DFT results

1. BaPdSnSi₂ [I4mm, tetragonal]: r²SCAN electron occupation of the 5p subshell per barium atom 5.9, occupied Ba 5p band centre relative to E_F -13.47 eV, electron occupation of the 4d subshell per palladium atom 9.3, occupied Pd 4d band centre relative to E_F -3.72 eV, electron occupation of the 5s subshell per tin atom 1.5, occupied Sn 5s band centre relative to E_F -7.37 eV
2. In6Te7 [P21/m]: r²SCAN+rVV10 density of states at the Fermi energy 0.039 per eV per atom
3. PrAuPb [P6₃mc, hexagonal]: PET-OMat-S (machine-learned potential) volume per atom 27.1 Å³ per atom
4. BiPtS [P2₁3, cubic]: r²SCAN principal EFG component V_zz at the Bi site 77.0 ×10²¹ V/m², η of the EFG at Bi 0.00, size of the Bi NMR quadrupolar coupling C_Q 786 MHz, highest Bi NQR frequency 131 MHz, principal EFG component V_zz at the S site -1.03 ×10²¹ V/m², η of the EFG at S 0.00
5. Gd₃Mg₂AlSi₂O₁₂ [I4₁/acd, tetragonal], temperature: 300: Boltzmann equation in r²SCAN mean relative phonon linewidth at room temperature (BTE, r2SCAN) 1.29 %, fractional contribution of intermode tunnelling to κ_ph at room temperature from the phonon Boltzmann equation in r2SCAN 11.75 %
6. orthorhombic Sr₂Ge(001) on cubic KH(100): r²SCAN+rVV10 ideal work of separation (W_sep) 0.372 J/m2, closest atomic contact across the interface 2.61 Å, interfacial dipole shift 1.93 eV
7. Ni3InSnS2 [R-3m]: r²SCAN a-axis length 5.398 Å, cell length c 13.33 Å, mass density 7.015 g/cc, average distance from each atom to its closest neighbor 2.321 Å, distance from indium to the closest atom in its first coordination shell 2.714 Å, distance from indium to the furthest atom in its first coordination sphere 2.714 Å
8. h-boron nitride, -3.6% [11̄00] uniaxial strain: DFT-LDA theoretical smallest direct gap 3.484 eV [measured: BN (hexagonal (layered), P63/mmc): smallest direct gap = 6.42 eV (film, 300 K, photocurrent excitation spectroscopy)]
9. MoReN [P6₃mc, hexagonal]: r²SCAN bulk modulus 378 GPa
10. Zn₂SnSiP₄ [I4̄, tetragonal]: r²SCAN elastic modulus c11 128 GPa, elastic modulus c12 57.4 GPa, elastic modulus c13 60.7 GPa, elastic modulus c33 128 GPa, elastic modulus c44 65.1 GPa, elastic modulus c66 63.3 GPa
11. Y₂Ir₅B₄ [Fmmm, orthorhombic]: r²SCAN density of states at the Fermi energy 0.28 per eV per atom
12. Mg₃PdPt [Cmcm, orthorhombic]: r²SCAN product of resistivity and electron mean free path along the least favourable axis 18.8 ×10⁻¹⁶ Ω m²